Simulation summary

We ran HSE06 on CsBiTa$_{2}$O$_{7}$ (Amm2, orthorhombic) and found that its computed band gap is 4.56 eV.
We ran DD-r²SCANH with spin-orbit coupling on NaBrF$_{4}$ (I4/mcm, tetragonal) and found that its computed band gap is 7.43 eV.
We ran GW (G0W0@PBE) on cubic perovskite KTaO$_{3}$ and found that its computed band gap is 3.27 eV. In experiments on it, the band gap is 3.57 eV (cubic perovskite, electroreflectance).
When Y$_{2}$S$_{3}$ (Pnma, orthorhombic) is calculated with HSE06, the computed band gap is 1.45 eV. In experiments on Y2S3 (monoclinic, P21/m), the band gap is 2.58 eV.
When GaN (under biaxial strain of -1.5% in the (0001) plane) is calculated with HSE06@PBE, the computed band gap is 3.30 eV. When unstrained GaN (wurtzite, P63mc) is measured, the band gap is 3.4 eV (optical).
When AuTaN2 (R-3m) is calculated with HSE06, the computed band gap is 0.77 eV.
We ran r2SCAN on SmHgIn$_{6}$ (P4/mmm, tetragonal) (remark: 4f levels left out) and found that its computed band gap is 0.00 eV.
We ran HSE06 on Cs$_{16}$Lu$_{5}$Al$_{11}$O$_{32}$ (P1, triclinic) and found that its computed band gap is 5.34 eV.
When LuAg$_{3}$Sc$_{2}$S$_{6}$ (P$\bar{3}$1m, trigonal) is calculated with G0W0 with spin-orbit coupling, the computed band gap is 2.20 eV.
When cubic BAs (at 7.5 GPa) is calculated with PBE, the computed band gap is 1.15 eV. As measured, BAs (cubic (zinc blende), F-43m) at ambient pressure has a band gap of 1.82 eV (single crystal, 300 K, UV-visible absorption).
When 12R-PbI$_{2}$ is calculated with HSE06, the computed band gap is 2.94 eV. When PbI2 (P-3m1) is measured, the band gap is 2.55 eV (a direct gap, at about 4 K, from the exciton series).
We ran HSE06 on SrLu2O(BO3)2 (Pnma) and found that its computed band gap is 5.35 eV.
We ran HSE06 on BaGa2SnSe6 (P1) and found that its computed band gap is 2.52 eV. In experiments on BaGa2SnSe6 (trigonal, R3), the band gap is 1.95 eV.
We ran r²SCAN+rVV10 on Li$_{3}$(TeO$_{3}$)(OH) (P$\bar{3}$m1, trigonal) and found that its computed band gap is 4.23 eV.
When Rb2Na3(N3)5 (P-1) is calculated with r2SCAN, the computed band gap is 4.63 eV.
When CsPO3 (Pnma) is calculated with PBE, the computed band gap is 4.78 eV.
When Ba2CdWO6 (R3, No. 146) is calculated with HSE06, the computed band gap is 4.14 eV.
When rock-salt SrSe (Fm$\bar{3}$m, cubic) (-0.75% [001] uniaxial strain) is calculated with HSE06, the computed band gap is 2.99 eV. In the lab, unstrained SrSe (NaCl type, Fm-3m) shows an optical gap of 3.73 eV (300 K, absorption edge).
We ran HSE06+D3 on CNBr (Pmmn, orthorhombic) and found that its computed band gap is 6.43 eV.
When ZnGeAsP (Pmc21) is calculated with HSE06, the computed band gap is 0.90 eV.
We ran r²SCAN+rVV10 on MgAl3Te4I (R3m) and found that its computed band gap is 1.44 eV.
When ordered K$_{0.5}$Na$_{0.5}$NO$_{2}$ (C2/m, monoclinic) is calculated with r2SCAN, the computed band gap is 2.81 eV.
When Be4Cl3F5 (P1) is calculated with HSE06, the computed band gap is 8.02 eV.
We ran r2SCAN on xenotime-type DyAsO$_{4}$ (remark: 4f levels left out) and found that its computed band gap is 4.74 eV.
When RbYCdAs$_{2}$ (Cmc2$_{1}$, orthorhombic) is calculated with HSE06@PBE, the computed band gap is 1.42 eV.
When BaPdF$_{6}$ (R$\bar{3}$, rhombohedral) is calculated with r2SCAN, the computed band gap is 2.63 eV.
When Mg2Mo3O8 (P63mc) is calculated with HSE06, the computed band gap is 2.98 eV.
We ran r2SCAN on Li$_{5}$O$_{2}$F (P3m1, trigonal) and found that its computed band gap is 4.92 eV.
We ran r2SCAN on K2MgPd2 (P4/nmm) and found that its computed band gap is 0.00 eV.
We ran DD-r²SCANH on Si2O3(OH)2 (C2) and found that its computed band gap is 10.58 eV.
When CaZnGe (P-6m2) is calculated with r2SCAN, the computed band gap is 0.00 eV.
We ran TPSS on cubic AlP ((001)-plane biaxial strain: +3%, cell clamped out of plane) and found that its computed band gap is 1.61 eV. In experiments on unstrained AlP (zinc blende, F-43m), the band gap is 2.43 eV (298 K).